Calculated properties

Hf2RhAu3 (P4mm); PBEsol with spin–orbit coupling; resistivity at 300 K with current parallel to a 36 micro-ohm cm; c-axis resistivity at 300 K 160 micro-ohm cm
CeRuAsO (P4/nmm); DFT (PBEsol); density 8.472 g/cm^3; avg. NN distance r_NN 2.371 angstrom; lattice constant a 4.056 angstrom; length of lattice vector c 7.912 angstrom; average distance from the Ce site to its 4 nearest neighbors 2.338 angstrom [lab value: a = 4.096 Å]
HfCl4 (P2/c), +2% biaxial strain parallel to (001), zero out-of-plane strain; DFT-LDA (remark: doubtful); direction-averaged hole mass m_h (harmonic mean) 1.849 m0
Ag(BF4)2 (C2/m); r²SCAN+rVV10 (remark: elastically unstable); density 3.81 g/cm^3
GdLuS3 (Cmcm); r²SCAN shifted to the HSE06 gap; refractive index along the a axis at 589 nm 2.85; refractive index n_b at 589 nm 2.76; refractive index n_c at 589 nm 2.73
VRhIrZn (Pmm2); r2SCAN meta-GGA; minimum vanadium–iridium bond distance d_min 2.57 angstrom; minimum vanadium–rhodium bond distance d_min 2.59 angstrom; minimum rhodium–zinc bond distance d_min 2.60 angstrom
Mg2Pd5Ag (I4/mmm); r2SCAN meta-GGA; mean Mg Bader volume 5.5 Å³; mean Pd Bader volume 19.1 Å³; mean Ag Bader volume 17.6 Å³
CaY2VO6 (P1); r²SCAN+U; magnetic moment at the V site 0.78 Bohr magnetons
Pd3Pt2Au (P4/mmm); r2SCAN meta-GGA; net magnetization 0.15 T; spin polarization ratio at the Fermi level -8 %
Pb2HgO2F2 (C2/m); r²SCAN shifted to the HSE06 gap; refractive index (589 nm, 3° from c) 2.04; refractive index n_b at 589 nm 2.11; principal refractive index at 589 nm (axis close to the bc-plane normal) 2.21
LaRh2Sb (Pnma); r2SCAN meta-GGA; N(E_F) 0.49 per eV per atom
CaCdPb (P-62m), conduction electrons; r²SCAN with spin–orbit coupling (remark: The undoped crystal's own electrons and holes change the coefficient by 10 μV/K or more up to 10²¹ per cm³ at 300 K, up to 10²¹ at 600 K and up to 10²¹ at 900 K, and the second set's often at heavier doping and lower temperature too. Those values hang on the overlap, and on giving electrons and holes the same relaxation time. r2SCAN can close a real gap. HSE06 gives these bands no gap); S (300 K, doping 1e+18 cm⁻³) -28 uV/K; S (300 K, doping 1e+19 cm⁻³) -28 uV/K; S (300 K, doping 1e+20 cm⁻³) -26 uV/K; S (300 K, doping 1e+21 cm⁻³) -14 uV/K